First-principles data

Compound & Symmetry & Case & experimental value & Method & Result \\
\hline
2H-NbSe2 & P63/mmc & - & band gap = 0 eV (a metal, no gap), Sommerfeld coefficient = 18.51 mJ/(mol K²) (2H) & PBEsol+DMFT at 600 K with a fixed double counting, paramagnetic & DMFT bandgap E$_{g}$ in the PM phase 0.0 eV; m*/m$_{band}$ (DMFT) 1.21; linear specific-heat coefficient γ (DMFT, per f.u.) 8.5 mJ/(mol K²); largest instantaneous local magnetic moment along one axis from DMFT 1.71 μB; max. long-lived local moment m$_{z}$ (DMFT, PM phase) 0.29 μB \\
beta-Ti$_{6}$Sn$_{5}$ & - & double counting: fixed, bands: r2scan, kelvin: 600 & Ti6Sn5 (P63/mmc): band gap = 0 eV (a metal, no gap), Sommerfeld coefficient = 40 mJ/(mol K²) (at a low temperature, from the heat capacity) & r2SCAN+DMFT at 600 K with a fixed double counting, paramagnetic & DMFT bandgap E$_{g}$ in the PM phase 0.0 eV; m*/m$_{band}$ (DMFT) 1.26; linear specific-heat coefficient γ (DMFT, per f.u.) 32.0 mJ/(mol K²); max. long-lived local moment m$_{z}$ (DMFT, PM phase) 0.24 μB; largest instantaneous local magnetic moment along one axis from DMFT 1.65 μB \\
CoSe2 & P-3m1 & double counting: fixed, bands: r2scan, kelvin: 600 & CoSe2 (Pa-3): band gap = 0 eV (a metal, no gap); CoSe2 (phase not stated): Sommerfeld coefficient = 18 mJ/(mol K²) (single crystal) & r2SCAN+DMFT at 600 K with a fixed double counting, paramagnetic & DMFT bandgap E$_{g}$ in the PM phase 0.0 eV; m*/m$_{band}$ (DMFT) 1.12; linear specific-heat coefficient γ (DMFT, per f.u.) 4.1 mJ/(mol K²); max. long-lived local moment m$_{z}$ (DMFT, PM phase) 0.07 μB; largest instantaneous local magnetic moment along one axis from DMFT 1.32 μB \\
niobium arsenide (NbAs) & I4$_{1}$md & - & band gap = 0 eV (a metal, no gap), Sommerfeld coefficient = 0.09 mJ/(mol K²) (below 7 K, by thermal relaxation calorimetry, on three single crystals together) & PBEsol+DMFT at 600 K with a fixed double counting, paramagnetic & DMFT bandgap E$_{g}$ in the PM phase 0.0 eV; m*/m$_{band}$ (DMFT) 1.09; linear specific-heat coefficient γ (DMFT, per f.u.) 0.4 mJ/(mol K²); instantaneous local moment (DFT+DMFT) 1.73 μB; long-time local moment from DMFT 0.02 μB \\
ThCr2Si2-type BaCo$_{2}$As$_{2}$ & - & - & band gap = 0 eV (metallic, no gap), Sommerfeld coefficient = 44.4 mJ/(mol K²) (below 10 K, by relaxation calorimetry, on a single crystal) & PBEsol+DMFT at 600 K with a fixed double counting, paramagnetic & DMFT bandgap E$_{g}$ in the PM phase 0.0 eV; m*/m$_{band}$ (DMFT) 1.51; linear specific-heat coefficient γ (DMFT, per f.u.) 26.3 mJ/(mol K²); largest instantaneous local magnetic moment along one axis from DMFT 1.46 μB; max. long-lived local moment m$_{z}$ (DMFT, PM phase) 0.33 μB \\
beta-manganese monoboride & - & - & band gap = 0 eV (a metal, no gap), Sommerfeld coefficient = 5.48 mJ/(mol K²) & PBEsol+DMFT at 600 K with a fixed double counting, paramagnetic & DMFT bandgap E$_{g}$ in the PM phase 0.0 eV; m*/m$_{band}$ (DMFT) 3.23; linear specific-heat coefficient γ (DMFT, per f.u.) 21.2 mJ/(mol K²); largest instantaneous local magnetic moment along one axis from DMFT 2.27 μB; max. long-lived local moment m$_{z}$ (DMFT, PM phase) 1.31 μB \\
kotulskite (palladium monotelluride) & - & double counting: fixed, bands: pbesol, kelvin: 600 & PdTe (P63/mmc): band gap = 0 eV (a metal, no gap), Sommerfeld coefficient = 6.3 mJ/(mol K²) (below 10 K, from the heat capacity, on a polycrystal) & PBEsol+DMFT at 600 K with a fixed double counting, paramagnetic & DMFT bandgap E$_{g}$ in the PM phase 0.0 eV; m*/m$_{band}$ (DMFT) 1.00; linear specific-heat coefficient γ (DMFT, per f.u.) 2.7 mJ/(mol K²); max. long-lived local moment m$_{z}$ (DMFT, PM phase) 0.00 μB; largest instantaneous local magnetic moment along one axis from DMFT 0.75 μB \\
Sc$_{6}$FeTe$_{2}$ & P-62m & double counting: fixed, kelvin: 600 & Sc6FeTe2 (P-62m): band gap = 0 eV (a metal, no gap), Sommerfeld coefficient = 72.99 mJ/(mol K²) (from 1.9 to 3.5 K, from the heat capacity, on a polycrystal) & r2SCAN+DMFT at 600 K with a fixed double counting, paramagnetic & DMFT bandgap E$_{g}$ in the PM phase 0.0 eV; m*/m$_{band}$ (DMFT) 1.09; linear specific-heat coefficient γ (DMFT, per f.u.) 20.7 mJ/(mol K²) \\